{"compound": "thorium oxytelluride (ThOTe)", "space_group": "P4/nmm", "system": "temperature: 300", "experiment": "volume 21.27 Å³/atom (100 K, diffraction)", "method": "PET-MAD, anharmonic (SCPH), at 300 K, on a structure that the potential relaxed and DFT didn't", "SCPH atomic volume at 300 K using a machine learning interatomic potential [Å^3/atom]": 23.27, "vibrational entropy at 300 K from SCPH with a machine-learning potential [J/(mol K)]": 103.5}
{"compound": "KF3", "space_group": "I4/mcm", "system": "temperature: 300", "method": "PET-OMAD, anharmonic (SCPH), at 300 K (on a structure that the potential relaxed and DFT didn't)", "SCPH atomic volume at 300 K using a machine learning interatomic potential [Å^3/atom]": 16.56, "vibrational entropy at 300 K from SCPH with a machine-learning potential [J/(mol K)]": 132.8}
{"compound": "Ca2PtTe", "space_group": "R-3m", "system": "temperature: 300", "method": "PET-OMat, anharmonic (SCPH), at 300 K, on a structure that the potential relaxed and DFT didn't", "SCPH atomic volume at 300 K using a machine learning interatomic potential [Å^3/atom]": 29.26, "vibrational entropy at 300 K from SCPH with a machine-learning potential [J/(mol K)]": 178.4}
{"compound": "ordered Ga0.5Al1.5O3", "space_group": "R3", "system": "temperature: 300", "method": "PET-OMAD, anharmonic (SCPH), at 300 K, on a structure that the potential relaxed and DFT didn't", "SCPH atomic volume at 300 K using a machine learning interatomic potential [Å^3/atom]": 8.95, "vibrational entropy at 300 K from SCPH with a machine-learning potential [J/(mol K)]": 62.0}
{"compound": "cesium iodide (CsI)", "space_group": "Cmcm", "system": "temperature: 300", "experiment": "CsI (Pm-3m): volume 47.62 Å³/atom (diffraction), standard entropy 123 J/(mol K) (298 K)", "method": "PET-OMAD, anharmonic (SCPH), at 300 K (on a structure that the potential relaxed and DFT didn't)", "SCPH atomic volume at 300 K using a machine learning interatomic potential [Å^3/atom]": 52.29, "vibrational entropy at 300 K from SCPH with a machine-learning potential [J/(mol K)]": 127.2}
{"compound": "CaHf(BO3)2", "space_group": "R-3", "system": "temperature: 300", "method": "PET-OMAD, anharmonic (SCPH), at 300 K (on a structure that the potential relaxed and DFT didn't)", "SCPH atomic volume at 300 K using a machine learning interatomic potential [Å^3/atom]": 11.21, "vibrational entropy at 300 K from SCPH with a machine-learning potential [J/(mol K)]": 164}
{"compound": "HgAl2Te4", "space_group": "I-4", "system": "temperature: 300", "method": "PET-OMAD, anharmonic (SCPH), at 300 K, on a structure that the potential relaxed and DFT didn't", "SCPH atomic volume at 300 K using a machine learning interatomic potential [Å^3/atom]": 31.91, "vibrational entropy at 300 K from SCPH with a machine-learning potential [J/(mol K)]": 295.4}
{"compound": "strontium bromide (SrBr2)", "space_group": "Fm-3m", "system": "temperature: 300", "experiment": "SrBr2 (P4/n): volume 32.22 Å³/atom (diffraction), standard entropy 135.1 J/(mol K) (298 K)", "method": "PET-OMAD, anharmonic (SCPH), at 300 K (on a structure that the potential relaxed and DFT didn't)", "SCPH atomic volume at 300 K using a machine learning interatomic potential [Å^3/atom]": 33.28, "vibrational entropy at 300 K from SCPH with a machine-learning potential [J/(mol K)]": 141.6}
{"compound": "Cs2AgF3", "space_group": "Immm", "system": "temperature: 300", "method": "PET-OMAD, anharmonic (SCPH), at 300 K (on a structure that the potential relaxed and DFT didn't)", "SCPH atomic volume at 300 K using a machine learning interatomic potential [Å^3/atom]": 23.41, "vibrational entropy at 300 K from SCPH with a machine-learning potential [J/(mol K)]": 264.6}
{"compound": "Hf3PdPt2Sn3", "space_group": "P3m1", "system": "temperature: 300", "method": "PET-OMAD, anharmonic (SCPH), at 300 K, on a structure that the potential relaxed and DFT didn't", "SCPH atomic volume at 300 K using a machine learning interatomic potential [Å^3/atom]": 20.98, "vibrational entropy at 300 K from SCPH with a machine-learning potential [J/(mol K)]": 339.3}
{"compound": "Na3AuTe", "space_group": "P4/nmm", "system": "temperature: 300", "method": "PET-OMAD, anharmonic (SCPH), at 300 K (on a structure that the potential relaxed and DFT didn't)", "SCPH atomic volume at 300 K using a machine learning interatomic potential [Å^3/atom]": 28.26, "vibrational entropy at 300 K from SCPH with a machine-learning potential [J/(mol K)]": 227.0}
{"compound": "CsCuBr2", "space_group": "I-4m2", "system": "temperature: 300", "method": "PET-OMAD, anharmonic (SCPH), at 300 K (on a structure that the potential relaxed and DFT didn't)", "SCPH atomic volume at 300 K using a machine learning interatomic potential [Å^3/atom]": 29.88, "vibrational entropy at 300 K from SCPH with a machine-learning potential [J/(mol K)]": 197.6}
{"compound": "TiVAs", "space_group": "I4/mmm", "system": "temperature: 300", "method": "PET-MAD, anharmonic (SCPH), at 300 K, on a structure that the potential relaxed and DFT didn't", "SCPH atomic volume at 300 K using a machine learning interatomic potential [Å^3/atom]": 14.97, "vibrational entropy at 300 K from SCPH with a machine-learning potential [J/(mol K)]": 80.1}
{"compound": "CdGa2O4", "space_group": "Fd-3m", "system": "temperature: 300", "method": "PET-OMAD, anharmonic (SCPH), at 300 K, on a structure that the potential relaxed and DFT didn't", "SCPH atomic volume at 300 K using a machine learning interatomic potential [Å^3/atom]": 11.60, "vibrational entropy at 300 K from SCPH with a machine-learning potential [J/(mol K)]": 140.0}
{"compound": "AlB2-type ThAl2", "system": "temperature: 300", "experiment": "volume 23.13 Å³/atom (diffraction)", "method": "PET-MAD, anharmonic (SCPH), at 300 K, on a structure that the potential relaxed and DFT didn't", "SCPH atomic volume at 300 K using a machine learning interatomic potential [Å^3/atom]": 23.11, "vibrational entropy at 300 K from SCPH with a machine-learning potential [J/(mol K)]": 96.3}
{"compound": "palladium hydride (PdH)", "space_group": "Fm-3m", "system": "temperature: 300", "experiment": "volume 8.52 Å³/atom (diffraction)", "method": "PET-OMAD, anharmonic (SCPH), at 300 K (on a structure that the potential relaxed and DFT didn't)", "SCPH atomic volume at 300 K using a machine learning interatomic potential [Å^3/atom]": 8.66, "vibrational entropy at 300 K from SCPH with a machine-learning potential [J/(mol K)]": 43.8}
{"compound": "K2PdTe2", "space_group": "Immm", "system": "temperature: 300", "method": "PET-OMAD, anharmonic (SCPH), at 300 K, on a structure that the potential relaxed and DFT didn't", "SCPH atomic volume at 300 K using a machine learning interatomic potential [Å^3/atom]": 32.42, "vibrational entropy at 300 K from SCPH with a machine-learning potential [J/(mol K)]": 229.5}
{"compound": "NaBe4P3", "space_group": "P4/mmm", "system": "temperature: 300", "method": "PET-MAD, anharmonic (SCPH), at 300 K, on a structure that the potential relaxed and DFT didn't", "SCPH atomic volume at 300 K using a machine learning interatomic potential [Å^3/atom]": 15.07, "vibrational entropy at 300 K from SCPH with a machine-learning potential [J/(mol K)]": 160.0}
{"compound": "CsRbNa2O4", "space_group": "P-3m1", "system": "temperature: 300", "method": "PET-OMAD, anharmonic (SCPH), at 300 K (on a structure that the potential relaxed and DFT didn't)", "SCPH atomic volume at 300 K using a machine learning interatomic potential [Å^3/atom]": 17.83, "vibrational entropy at 300 K from SCPH with a machine-learning potential [J/(mol K)]": 252.0}
{"compound": "Ba3PBr3", "space_group": "Pm-3m", "system": "temperature: 300", "method": "PET-OMAD, anharmonic (SCPH), at 300 K (on a structure that the potential relaxed and DFT didn't)", "SCPH atomic volume at 300 K using a machine learning interatomic potential [Å^3/atom]": 39.33, "vibrational entropy at 300 K from SCPH with a machine-learning potential [J/(mol K)]": 344.4}
{"compound": "CaCuBr3", "space_group": "R-3c", "system": "temperature: 300", "method": "PET-OMAD, anharmonic (SCPH), at 300 K (on a structure that the potential relaxed and DFT didn't)", "SCPH atomic volume at 300 K using a machine learning interatomic potential [Å^3/atom]": 28.77, "vibrational entropy at 300 K from SCPH with a machine-learning potential [J/(mol K)]": 233.5}
{"compound": "CaZnPCl", "space_group": "P63mc", "system": "temperature: 300", "method": "PET-MAD, anharmonic (SCPH), at 300 K, on a structure that the potential relaxed and DFT didn't", "SCPH atomic volume at 300 K using a machine learning interatomic potential [Å^3/atom]": 22.82, "vibrational entropy at 300 K from SCPH with a machine-learning potential [J/(mol K)]": 124.4}
{"compound": "KCdF3", "space_group": "R-3c", "system": "temperature: 300", "experiment": "KCdF3 (Pnma): volume 16.13 Å³/atom (diffraction)", "method": "PET-OMAD, anharmonic (SCPH), at 300 K (on a structure that the potential relaxed and DFT didn't)", "SCPH atomic volume at 300 K using a machine learning interatomic potential [Å^3/atom]": 16.66, "vibrational entropy at 300 K from SCPH with a machine-learning potential [J/(mol K)]": 171.5}
{"compound": "zinc antimony nitride (Zn2SbN3)", "space_group": "Imm2", "system": "temperature: 300", "method": "PET-MAD, anharmonic (SCPH), at 300 K, on a structure that the potential relaxed and DFT didn't", "SCPH atomic volume at 300 K using a machine learning interatomic potential [Å^3/atom]": 13.05, "vibrational entropy at 300 K from SCPH with a machine-learning potential [J/(mol K)]": 120.0}